Calculated properties

monoclinic ordered AgTe$_{0.5}$Se$_{0.5}$S (Cc, monoclinic)
functional: HSE
calculated minimum direct energy gap: 1.87 eV
calculated E$_{g}$ (with SOC): 1.83 eV
calculated minimum direct band gap with spin-orbit coupling: 1.83 eV

triclinic BaC$_{2}$O$_{4}$ (P$\bar{1}$, triclinic)
functional: r²SCAN
energy above the convex hull: 77 meV/atom
cohesive energy per atom: 6.06 eV/atom
mass per unit volume: 3.72 g cm⁻³

tetragonal BGa$_{2}$Ru$_{2}$Y (P4/mmm, tetragonal)
functional: r²SCAN
calculated E$_{gap}$: 0.00 eV

tetragonal CrO$_{6}$SnV (P4$_{2}$nm, tetragonal)
functional: r2SCAN+U
stiffness coefficient c$_{11}$: 271 GPa
stiffness coefficient c$_{12}$: 195 GPa
stiffness coefficient c$_{13}$: 154 GPa
stiffness coefficient c$_{33}$: 462 GPa
stiffness coefficient c$_{44}$: 110 GPa
stiffness coefficient c$_{66}$: 219 GPa

triclinic IrNi$_{3}$Rh (P$\bar{1}$, triclinic)
functional: r²SCAN
Ni 3d projected DOS at the Fermi level (states/eV per Ni atom): 1.01
Rh 4d projected DOS at the Fermi level (states/eV per Rh atom): 0.85
Ir 5d projected DOS at the Fermi level (states/eV per Ir atom): 0.84

BaTb2S4 (Pnma), Mg on Tb's site, site 4c at 0.07 0.25 0.39, in the growth that favours it most
functional: r2SCAN+rVV10 with HSE06 band edges
remark: further charges may be stable
formation energy ΔE$_{f}$ with the Fermi level at the center of the bandgap: 0.45 eV

monoclinic AlAsGa$_{2}$Te$_{3}$ (Cm, monoclinic)
functional: HSE06+SOC
S (undoped, highest-σ direction, 600 K): 146 μV/K
S (undoped, highest-σ direction, 900 K): 90 μV/K
intrinsic Seebeck coefficient along the second most conductive axis at 600 K: -580 μV/K
intrinsic Seebeck coefficient along the second most conductive axis at 900 K: -461 μV/K
zero-doping Seebeck coefficient at 600 K in the third most conductive principal direction: -710 μV/K
zero-doping Seebeck coefficient at 900 K in the third most conductive principal direction: -520 μV/K

monoclinic As$_{2}$AuBa$_{4}$Bi$_{2}$ (C2/m, monoclinic)
functional: r2SCAN+rVV10
Ba 5d projected DOS at the Fermi level (states/eV per Ba atom): 0.046
Au 5d projected DOS at the Fermi level (states/eV per Au atom): 0.006
Bi 6s projected DOS at the Fermi level (states/eV per Bi atom): 0.016
Bi 6p projected DOS at the Fermi level (states/eV per Bi atom): 0.22
As 4s projected DOS at the Fermi level (states/eV per As atom): 0.002
As 4p projected DOS at the Fermi level (states/eV per As atom): 0.043

tetragonal AsPt$_{5}$Zr (P4/mmm, tetragonal)
functional: r²SCAN
stiffness coefficient c$_{11}$: 271 GPa
stiffness coefficient c$_{12}$: 190 GPa
stiffness coefficient c$_{13}$: 163 GPa
stiffness coefficient c$_{33}$: 256 GPa
stiffness coefficient c$_{44}$: 44.6 GPa
stiffness coefficient c$_{66}$: 90.4 GPa

monoclinic BiIn$_{2}$SbTe$_{4}$ (P2/m, monoclinic)
functional: r2SCAN+rVV10
LSPR quality factor −ε′/ε″ (λ = 633 nm): 0.62
percentage of solar radiation absorbed by an opaque slab: 28 %
VLT (10 nm film): 16 %
hyperbolic spectral bandwidth Δ(ħω): 0.00 eV
interband ε$_{2}$ averaged over 800–2500 nm: 79

RbAuBr2Cl (I4/mmm)
functional: r2SCAN+rVV10
electron effective mass in the ab plane: 0.090 mₑ

CaTaIr2 (P4/mmm)
functional: r²SCAN
average Bader charge of Ca: 1.32 e
average Bader charge of Ta: 1.70 e
average Bader charge of Ir: -1.51 e

orthorhombic As$_{2}$O$_{5}$ (100)/orthorhombic V$_{2}$MoO$_{8}$ (010) heterojunction
functional: r2SCAN+rVV10 with HSE06 band edges
VBO (As$_{2}$O$_{5}$ − V$_{2}$MoO$_{8}$): -1.71 eV
CBO (As$_{2}$O$_{5}$ − V$_{2}$MoO$_{8}$): 0.13 eV

tetragonal GaNi$_{5}$P (P4/mmm, tetragonal)
functional: r²SCAN
ħω_p: 2.86 eV
√⟨v_F²⟩: 5.03 ×10⁵ m/s
interconnect figure of merit ρλ: 32.0 ×10⁻¹⁶ Ω m²
lowest Drude plasma frequency: 2.66 eV
maximum plasma frequency: 3.20 eV
resistivity–mean free path product along the best axis: 25.0 ×10⁻¹⁶ Ω m²

orthorhombic GaMo$_{5}$Ta$_{6}$ (Immm, orthorhombic)
functional: r²SCAN
average Bader charge of Ta: 0.60 e
average Bader charge of Mo: -0.60 e
average Bader charge of Ga: -0.64 e

Al$_{2}$O$_{4}$Zn spinel (Fd$\bar{3}$m, cubic)
functional: RPBE
mean atomic volume: 10.0 A^3/atom
experimental value: volume 9.44 Å³/atom (diffraction)